First-principles data

Q: What does r2SCAN+rVV10 give for Co₂NiNa₂S₄ (space group No. 12)?
A: The site magnetic moment (max.) is 2.05 μ_B, the spontaneous magnetization is 0.00 T and the energetic preference for ferromagnetism over the lowest-lying alternative ordering is -154 meV per magnetic atom.

Q: What does r²SCAN give for ZrOsTe (space group F-43m)?
A: The calculated band-gap energy is 0.4 eV.

Task: estimate the GGA-PBE result for KAgCd4As2 (space group R-3m).
Answer: mean atomic volume 27 Å³ per atom

Task: estimate the DFT-LDA result for a sheet of α-PbO (space group P4/nmm) (2 layers).
Answer: cleaving energy 0.3 J m⁻²

Task: estimate the PBE+D3(BJ) result for brucite MgH₂O₂ (under an applied pressure of 3 GPa).
Answer: calculated minimum direct energy gap 4.760 eV

Q: What does r²SCAN give for CePtBi (space group F-43m)?
A: The E_form is -1.1 eV atom⁻¹.

Task: estimate the GGA-PBE result for Sc₂YSbO₄ (space group No. 123).
Answer: net magnetization 0.0 μB/atom

Q: What does DFT-LDA give for Sc₂AsP (space group No. 123)?
A: The shear sound speed (polycrystalline) is 3.825 km/s and the elastic-constant Debye temperature T_D is 477.8 K.

Task: estimate the r2SCAN+rVV10 result for K₃BN₂ (space group No. 58).
Answer: mass density 2.35 g/cc, signed distance to the hull of all other phases (positive above) 18 meV per atom and cohesion energy 3.69 eV atom⁻¹

Q: What does GLLB-SC give for akimotoite (magnesium metasilicate) (space group No. 148)?
A: The harmonic mean of the directional hole effective masses is 2.590 m_e.

Q: What does r2SCAN+rVV10 give for TeBr₂Cl₂ (space group No. 13)?
A: The signed distance to the hull of all other phases (positive above) is 9 meV per atom.

Task: estimate the r2SCAN+rVV10 result for NaKTe (space group No. 62).
Answer: Λ_50 at 300 K (phonon BTE, r2SCAN) 20.7 nm, Tr(κ_L)/3 of the isotopically pure material at 300 K (BTE, r2SCAN functional) 1.37 W m-1 K-1, Γ_4ph/Γ_total of heat-carrying phonons at 300 K (r2SCAN, BTE) 10 % and κ_L along the highest-κ direction at 300 K (r2SCAN, BTE) 1.56 W m-1 K-1

Q: What does r2SCAN+rVV10 give for TiHf₃N₂Cl₄ (space group No. 6)?
A: The hyperbolic bandwidth is 1.19 eV, the C*_ab is 7, the L* is 70, the a* is -1, the CIE b* is 7 and the lowest principal plasma energy is 0.42 eV.

Task: estimate the rigid-ion Morse (force field) result for hexagonal gadolinium oxide (space group No. 164).
Answer: mean atomic volume 15 Å³ per atom
As measured, Gd2O3 (Ia-3) has a volume of 15.70 Å³/atom (diffraction).

Q: What does HSE give for TiLuNa₃O₅ (space group No. 1)?
A: The calculated band-gap energy is 5.0 eV.

Q: What does r2SCAN+U give for Sn₂MnZnO₆ (space group No. 146)?
A: The site magnetic moment (max.) is 4.20 μ_B, the spontaneous magnetization is 0.00 T and the energetic preference for ferromagnetism over the lowest-lying alternative ordering is -1 meV per magnetic atom.

Q: What does PET-OMAD-S+D3(BJ) (machine-learned potential) give for an isolated sheet of Sn₅S₇Se₃ (space group No. 8) (1L)?
A: The cleaving energy is 0.5 J m⁻².

Q: What does HSE give for WNbNaO₆ (space group No. 146)?
A: The calculated band-gap energy is 3.7 eV.

Task: estimate the HSE result for BaCuBi (space group P63/mmc).
Answer: net magnetization 0.0 μB/atom

Q: What does r2SCAN+rVV10 give for MnCd2P2 (space group C2/m)?
A: The net magnetization is 0.0 μB/atom.

Q: What does r²SCAN give for V2Mo3SiB2 (space group C2)?
A: The mass density is 7.65 g/cc, the signed distance to the hull of all other phases (positive above) is -11 meV per atom, the cohesion energy is 6.04 eV atom⁻¹ and the electronic density of states at the Fermi level N(E_F) is 0.48 per eV per atom.

Q: What does r²SCAN give for RuCaF₆ (space group No. 148)?
A: The elongation of the equilibrium morphology is 1.14, the Wulff shape flatness is 1, the fraction of the Wulff shape covered by the predominant {hkl} family is 100 %, the Wulff-shape surface energy Σγ_hkl A_hkl/ΣA_hkl is 0.29 J m⁻², the formation energy at a particle size of 5 nm is -2.801 eV atom⁻¹ and the degree of sphericity of the equilibrium crystal habit is 0.80.

Task: estimate the r²SCAN result for L12 ScGa3 (space group Pm-3m).
Answer: electronic DOS in a window of about ±0.2 eV centered on the Fermi energy 0.398 states/eV per atom

Q: What does r2SCAN+rVV10 give for TaAuN₂ (space group No. 166)?
A: The net magnetization is 0.0 μB/atom.